Calculated properties

orthorhombic BaMgSnSb2 in Cmc21, orthorhombic, T = 300 K / r²SCAN+rVV10 (remark: metallic, and in good metals electrons carry most of the heat; the lattice part leaves out scattering by electrons, so may be too high) / phonon thermal conductivity 1.2 W/(m·K) / isotopically pure lattice thermal conductivity 1.2 W/(m·K) / phonon thermal conductivity κph in grains of size 100 nm 0.92 W/(m·K) / lattice thermal diffusivity 0.99 mm²/s / CV/V 1.22 MJ/(m³ K) / heat-capacity-weighted anharmonic phonon linewidth as a percentage of frequency 2.1
tetragonal SiTe2 in I-42d, tetragonal, T = 600 K / r²SCAN+rVV10 / phonon thermal conductivity 1.5 W/(m·K) / isotopically pure lattice thermal conductivity 1.6 W/(m·K) / phonon thermal conductivity κph in grains of size 100 nm 1.3 W/(m·K) / lattice thermal diffusivity 1.3 mm²/s / CV/V 1.22 MJ/(m³ K) / heat-capacity-weighted anharmonic phonon linewidth as a percentage of frequency 1.8
pyrite-type PtAs2, T = 300 K / DFT-r2SCAN / phonon thermal conductivity 27 W/(m·K) / isotopically pure lattice thermal conductivity 27 W/(m·K) / phonon thermal conductivity κph in grains of size 100 nm 11 W/(m·K) / lattice thermal diffusivity 13 mm²/s / CV/V 2.12 MJ/(m³ K) / heat-capacity-weighted anharmonic phonon linewidth as a percentage of frequency 0.22 [experiment: thermal conductivity 40 W/(m K) (300 K)]
monoclinic Ba2Bi2Si4O13 in C2/c, monoclinic, T = 300 K / DFT-r2SCAN / phonon thermal conductivity 1.6 W/(m·K) / isotopically pure lattice thermal conductivity 1.6 W/(m·K) / phonon thermal conductivity κph in grains of size 100 nm 1.4 W/(m·K) / lattice thermal diffusivity 0.79 mm²/s / CV/V 2.04 MJ/(m³ K) / heat-capacity-weighted anharmonic phonon linewidth as a percentage of frequency 2.7
CaMg4S5 in C2/m, at 300 K / DFT-r2SCAN / phonon thermal conductivity along the a axis 5.9 W/(m·K) / b-axis lattice thermal conductivity 6.9 W/(m·K) / lattice thermal conductivity along the c axis 5.6 W/(m·K)
triclinic MnAlO3 in P-1, triclinic, T = 600 K / r²SCAN+U / phonon thermal conductivity 8.3 W/(m·K) / isotopically pure lattice thermal conductivity 8.3 W/(m·K) / phonon thermal conductivity κph in grains of size 100 nm 6.4 W/(m·K) / lattice thermal diffusivity 2.1 mm²/s / CV/V 3.98 MJ/(m³ K) / heat-capacity-weighted anharmonic phonon linewidth as a percentage of frequency 2.5
tetragonal FeTiSbO6 in P42nm, tetragonal, T = 300 K / r²SCAN+U / phonon thermal conductivity 14 W/(m·K) / isotopically pure lattice thermal conductivity 14 W/(m·K) / phonon thermal conductivity κph in grains of size 100 nm 8.5 W/(m·K) / lattice thermal diffusivity 5.0 mm²/s / CV/V 2.80 MJ/(m³ K) / heat-capacity-weighted anharmonic phonon linewidth as a percentage of frequency 1.7
monoclinic KDy2Cl7 in P21/c, monoclinic, T = 300 K / r²SCAN+rVV10 / phonon thermal conductivity 0.54 W/(m·K) / isotopically pure lattice thermal conductivity 0.54 W/(m·K) / phonon thermal conductivity κph in grains of size 100 nm 0.52 W/(m·K) / lattice thermal diffusivity 0.37 mm²/s / CV/V 1.47 MJ/(m³ K) / heat-capacity-weighted anharmonic phonon linewidth as a percentage of frequency 7.5
X1-Nd2SiO5, T = 600 K / DFT-r2SCAN / phonon thermal conductivity 2.0 W/(m·K) / isotopically pure lattice thermal conductivity 2.0 W/(m·K) / phonon thermal conductivity κph in grains of size 100 nm 1.7 W/(m·K) / lattice thermal diffusivity 0.73 mm²/s / CV/V 2.71 MJ/(m³ K) / heat-capacity-weighted anharmonic phonon linewidth as a percentage of frequency 5.1
orthorhombic Y3GaS6 in Cmc21, orthorhombic, T = 600 K / DFT-r2SCAN / phonon thermal conductivity 1.8 W/(m·K) / isotopically pure lattice thermal conductivity 1.8 W/(m·K) / phonon thermal conductivity κph in grains of size 100 nm 1.4 W/(m·K) / lattice thermal diffusivity 1.0 mm²/s / CV/V 1.76 MJ/(m³ K) / heat-capacity-weighted anharmonic phonon linewidth as a percentage of frequency 3.4
double perovskite Eu2HoTaO6, T = 300 K / DFT-r2SCAN / phonon thermal conductivity 3.9 W/(m·K) / isotopically pure lattice thermal conductivity 3.9 W/(m·K) / phonon thermal conductivity κph in grains of size 100 nm 2.7 W/(m·K) / lattice thermal diffusivity 1.6 mm²/s / CV/V 2.48 MJ/(m³ K) / heat-capacity-weighted anharmonic phonon linewidth as a percentage of frequency 3.0
monoclinic Mg5ZnO6 in C2/m, monoclinic, T = 600 K / DFT-r2SCAN / phonon thermal conductivity 8.7 W/(m·K) / isotopically pure lattice thermal conductivity 8.9 W/(m·K) / phonon thermal conductivity κph in grains of size 100 nm 6.2 W/(m·K) / lattice thermal diffusivity 2.1 mm²/s / CV/V 4.11 MJ/(m³ K) / heat-capacity-weighted anharmonic phonon linewidth as a percentage of frequency 3.1
monoclinic Ca11Fe2N10 in Cm, monoclinic, T = 600 K / DFT-r2SCAN / phonon thermal conductivity along the a axis 2.3 W/(m·K) / b-axis lattice thermal conductivity 1.6 W/(m·K) / lattice thermal conductivity along the c axis 1.3 W/(m·K)
orthorhombic Ba2OBr2 in Ibam, orthorhombic, T = 300 K / r²SCAN+rVV10 / phonon thermal conductivity along the a axis 1.0 W/(m·K) / b-axis lattice thermal conductivity 0.75 W/(m·K) / lattice thermal conductivity along the c axis 1.7 W/(m·K)
CrB-type TaB, T = 600 K / DFT-r2SCAN (remark: metallic, and in good metals electrons carry most of the heat; by r2SCAN, their part is 81 W/(m K) at 300 K; the lattice part leaves out scattering by electrons, so may be too high) / phonon thermal conductivity 52 W/(m·K) / isotopically pure lattice thermal conductivity 53 W/(m·K) / phonon thermal conductivity κph in grains of size 100 nm 27 W/(m·K) / lattice thermal diffusivity 15 mm²/s / CV/V 3.39 MJ/(m³ K) / heat-capacity-weighted anharmonic phonon linewidth as a percentage of frequency 0.63
cubic BaZr3O4F6 in Fm-3m, cubic, T = 600 K / DFT-r2SCAN / phonon thermal conductivity 2.2 W/(m·K) / isotopically pure lattice thermal conductivity 2.2 W/(m·K) / phonon thermal conductivity κph in grains of size 100 nm 1.9 W/(m·K) / lattice thermal diffusivity 0.67 mm²/s / CV/V 3.26 MJ/(m³ K) / heat-capacity-weighted anharmonic phonon linewidth as a percentage of frequency 4.3
tetragonal Zr3Pt4Sb4 in I-42m, tetragonal, T = 300 K / DFT-r2SCAN / phonon thermal conductivity along the a axis 8.1 W/(m·K) / b-axis lattice thermal conductivity 8.1 W/(m·K) / lattice thermal conductivity along the c axis 7.6 W/(m·K)
K2Sn2Si2O7 in P-3m1, at 300 K / DFT-r2SCAN / phonon thermal conductivity 3.8 W/(m·K) / isotopically pure lattice thermal conductivity 3.8 W/(m·K) / phonon thermal conductivity κph in grains of size 100 nm 2.9 W/(m·K) / lattice thermal diffusivity 1.9 mm²/s / CV/V 1.96 MJ/(m³ K) / heat-capacity-weighted anharmonic phonon linewidth as a percentage of frequency 2.3
rhombohedral Mg3MoO6 in R-3, rhombohedral, T = 300 K / DFT-r2SCAN / phonon thermal conductivity 3.3 W/(m·K) / isotopically pure lattice thermal conductivity 3.3 W/(m·K) / phonon thermal conductivity κph in grains of size 100 nm 2.7 W/(m·K) / lattice thermal diffusivity 1.1 mm²/s / CV/V 2.86 MJ/(m³ K) / heat-capacity-weighted anharmonic phonon linewidth as a percentage of frequency 4.8
orthorhombic BaAl4S7 in Pmn21, orthorhombic, T = 300 K / DFT-r2SCAN / phonon thermal conductivity along the a axis 0.74 W/(m·K) / b-axis lattice thermal conductivity 1.2 W/(m·K) / lattice thermal conductivity along the c axis 1.4 W/(m·K)
orthorhombic Cu2ZnSiTe2Se2 in Fmm2, orthorhombic, T = 300 K / DFT-r2SCAN / phonon thermal conductivity 5.4 W/(m·K) / isotopically pure lattice thermal conductivity 5.5 W/(m·K) / phonon thermal conductivity κph in grains of size 100 nm 2.6 W/(m·K) / lattice thermal diffusivity 3.3 mm²/s / CV/V 1.64 MJ/(m³ K) / heat-capacity-weighted anharmonic phonon linewidth as a percentage of frequency 2.0
YNb3S6 in P63/mcm, at 600 K / DFT-r2SCAN / phonon thermal conductivity along the a axis 6.9 W/(m·K) / b-axis lattice thermal conductivity 6.9 W/(m·K) / lattice thermal conductivity along the c axis 3.0 W/(m·K)
hexagonal NaPO3NH3 in P63, hexagonal, T = 300 K / DFT-r2SCAN / phonon thermal conductivity 2.8 W/(m·K) / isotopically pure lattice thermal conductivity 2.8 W/(m·K) / phonon thermal conductivity κph in grains of size 100 nm 2.5 W/(m·K) / lattice thermal diffusivity 1.3 mm²/s / CV/V 2.20 MJ/(m³ K)
Mg2HfZrN4 in P2/m, at 600 K / DFT-r2SCAN / phonon thermal conductivity along the a axis 4.5 W/(m·K) / b-axis lattice thermal conductivity 6.9 W/(m·K) / lattice thermal conductivity along the c axis 6.1 W/(m·K)
monoclinic SrRuO3 in P21/m, monoclinic, T = 600 K / DFT-r2SCAN / phonon thermal conductivity 4.0 W/(m·K) / isotopically pure lattice thermal conductivity 4.0 W/(m·K) / phonon thermal conductivity κph in grains of size 100 nm 3.2 W/(m·K) / lattice thermal diffusivity 1.3 mm²/s / CV/V 2.96 MJ/(m³ K) / heat-capacity-weighted anharmonic phonon linewidth as a percentage of frequency 3.2
Rh3VS4 in P-43m, at 300 K / DFT-r2SCAN (remark: metallic, and in good metals electrons carry most of the heat; the lattice part leaves out scattering by electrons, so may be too high) / phonon thermal conductivity 2.4 W/(m·K) / isotopically pure lattice thermal conductivity 2.4 W/(m·K) / phonon thermal conductivity κph in grains of size 100 nm 1.8 W/(m·K) / lattice thermal diffusivity 1.4 mm²/s / CV/V 1.78 MJ/(m³ K) / heat-capacity-weighted anharmonic phonon linewidth as a percentage of frequency 2.4
orthorhombic CsErZnTe3 in Cmcm, orthorhombic, T = 300 K / r²SCAN+rVV10 / phonon thermal conductivity 1.2 W/(m·K) / isotopically pure lattice thermal conductivity 1.2 W/(m·K) / phonon thermal conductivity κph in grains of size 100 nm 0.95 W/(m·K) / lattice thermal diffusivity 1.0 mm²/s / CV/V 1.16 MJ/(m³ K) / heat-capacity-weighted anharmonic phonon linewidth as a percentage of frequency 2.1
trigonal BaHf(PO4)2 in P-3, trigonal, T = 300 K / DFT-r2SCAN / phonon thermal conductivity along the a axis 1.5 W/(m·K) / b-axis lattice thermal conductivity 1.5 W/(m·K) / lattice thermal conductivity along the c axis 1.1 W/(m·K)
monoclinic MgHgS2 in Cm, monoclinic, T = 300 K / DFT-r2SCAN / phonon thermal conductivity 1.8 W/(m·K) / isotopically pure lattice thermal conductivity 1.9 W/(m·K) / phonon thermal conductivity κph in grains of size 100 nm 1.5 W/(m·K) / lattice thermal diffusivity 1.2 mm²/s / CV/V 1.55 MJ/(m³ K) / heat-capacity-weighted anharmonic phonon linewidth as a percentage of frequency 3.7
tetragonal La2Fe2O3S2 in I4/mmm, tetragonal, T = 300 K / DFT-r2SCAN / phonon thermal conductivity along the a axis 4.9 W/(m·K) / b-axis lattice thermal conductivity 4.9 W/(m·K) / lattice thermal conductivity along the c axis 1.5 W/(m·K)
orthorhombic Cd2ZnSe3 in Imm2, orthorhombic, T = 300 K / r²SCAN+rVV10 / phonon thermal conductivity along the a axis 5.6 W/(m·K) / b-axis lattice thermal conductivity 4.8 W/(m·K) / lattice thermal conductivity along the c axis 5.0 W/(m·K) [experiment: Cd2ZnSe3 (alloy, P63mc): thermal conductivity 2.449 W/(m K) (295 K, photopyroelectric diffusivity and effusivity)]
orthorhombic BaLaON in Pca21, orthorhombic, T = 300 K / DFT-r2SCAN / phonon thermal conductivity 5.6 W/(m·K) / isotopically pure lattice thermal conductivity 5.7 W/(m·K) / phonon thermal conductivity κph in grains of size 100 nm 4.0 W/(m·K) / lattice thermal diffusivity 3.5 mm²/s / CV/V 1.59 MJ/(m³ K) / heat-capacity-weighted anharmonic phonon linewidth as a percentage of frequency 3.0